Laboratory data

Researchers measured EuIr2 (Fd-3m, Z = 8, X-ray diffraction) and found that its conventional cell volume is 433 Å³.
When C7H7N3O2 (Pc, Z = 2, 120 K, diffraction) is measured, the conventional cell volume is 364 Å³.
Researchers measured Zn4B6SO12 (I-43m, Z = 2, 280 K, diffraction) and found that its conventional cell volume is 446 Å³.
Researchers measured LaB6 (Pm-3m, Z = 1, 296 K) and found that its conventional cell volume is 72 Å³.
Researchers measured NbN (hexagonal, P63/mmc, 4 atoms per cell) and found that its conventional cell volume is 42 Å³.
Researchers measured LaRh6Si4 (P-6m2, Z = 1, single crystal, single-crystal X-ray diffraction) and found that its conventional cell volume is 162 Å³.
When SmAlGe (LaPtSi-type tetragonal, I41md, 12 atoms per cell, 300 K, powder XRD) is measured, the conventional cell volume is 256 Å³.
When SiO2 (P3221, Z = 3, 298 K, diffraction) is measured, the conventional cell volume is 113 Å³.
When CsYbF3 (Pm-3m, Z = 1, powder) is measured, the conventional cell volume is 98 Å³.
When SmNi4In (MgCu4Sn type, F-43m, 24 atoms per cell) is measured, the conventional cell volume is 355 Å³.
Researchers measured SmCd (Pm-3m, 2 atoms per cell, diffraction) and found that its conventional cell volume is 55 Å³.
Researchers measured CoSbS (ullmannite type, P213, 12 atoms per cell, 298 K, high-pressure modification) and found that its conventional cell volume is 200 Å³.
Researchers measured AgGaSe2 (I-42d, Z = 4) and found that its conventional cell volume is 390 Å³.
When NdAlO3 (R-3c, hexagonal axes, Z = 6) is measured, the conventional cell volume is 317 Å³.
Researchers measured PrO2 (fluorite, Fm-3m, 12 atoms per cell) and found that its conventional cell volume is 154 Å³.
When LaOCl (P4/nmm, 6 atoms per cell, 298 K, X-ray powder diffraction) is measured, the conventional cell volume is 117 Å³.
Researchers measured AcBrO (P4/nmm, 6 atoms per cell, diffraction) and found that its conventional cell volume is 136 Å³.
Researchers measured CdEr2S4 (spinel, Fd-3m, Z = 8) and found that its conventional cell volume is 1400 Å³.
Researchers measured U3Ni3Sb4 (Y3Au3Sb4 type, I-43d, Z = 4, polycrystal, powder X-ray diffraction) and found that its conventional cell volume is 829 Å³.
When Cs2AgVS4 (Fddd, Z = 8) is measured, the conventional cell volume is 1980 Å³.
Researchers measured LaB4 (P4/mbm, 20 atoms per cell) and found that its conventional cell volume is 224 Å³.
When YH5Se2O8 (P212121, 64 atoms per cell, 120 K, diffraction) is measured, the conventional cell volume is 732 Å³.
Researchers measured Fe4N (cubic, P-43m, 5 atoms per cell) and found that its conventional cell volume is 55 Å³.
When TbScO3 (Pnma, Z = 4, diffraction) is measured, the conventional cell volume is 248 Å³.
Researchers measured HfC (Fm-3m, 8 atoms per cell, powder, X-ray diffraction) and found that its conventional cell volume is 100 Å³.
When Zn (hcp, P63/mmc, 2 atoms per cell) is measured, the conventional cell volume is 31 Å³.
Researchers measured K2MoSeO6 (P21/c, Z = 4, diffraction) and found that its conventional cell volume is 660 Å³.
Researchers measured La2NiO4 (I4/mmm, Z = 2, diffraction) and found that its conventional cell volume is 189 Å³.
When BaZrO3 (perovskite, Pm-3m, 5 atoms per cell) is measured, the conventional cell volume is 74 Å³.
Researchers measured NiS (R3m, hexagonal axes, 18 atoms per cell, diffraction) and found that its conventional cell volume is 251 Å³.
When CuH5C4N2OF2 (P21/c, Z = 4, 293 K, diffraction) is measured, the conventional cell volume is 573 Å³.
When ErSeClO3 (Pnma, Z = 4, diffraction) is measured, the conventional cell volume is 432 Å³.